Niobium has an electron affinity of 89 kJ/mol. Molybdenum has an electron affinity of 72 kJ/mol. For ruthenium, the electron affinity is 101 kJ/mol. The element rhodium has an electron affinity of 110 kJ/mol. The element palladium has an electron affinity of 54 kJ/mol. The electron affinity of silver is 126 kJ/mol.